For actinium (Ac), the ionization energy is 5.38 eV.

Thorium (Th)'s ionization energy is 6.31 eV.

The element uranium (U) has an ionization energy of 6.19 eV.

What is the ionization energy of neptunium (Np)? It is 6.27 eV.

The ionization energy of plutonium (Pu) is 6.03 eV.

What is the ionization energy of americium (Am)? It is 5.97 eV.